Within r²SCAN, Au8CrGa2 (C2/m) is found to have a volume of 17.4 Å³ per atom.

Ba2LaNbO6 (C2/m) (+1% uniaxial strain along [010]) was studied in r²SCAN+D3(BJ), where its volume equals 16.1 Å³ per atom. Experimentally, unstrained Ba2LaNbO6 (C2/m) has a volume of 16.10 Å³/atom (diffraction).

Ca2Ga3Si (Cm) was studied in r²SCAN, where its volume equals 20.8 Å³ per atom.

Ga4SeSi2Te (I-4) (at 4 GPa) was studied in HSE, where its volume equals 23.2 Å³ per atom.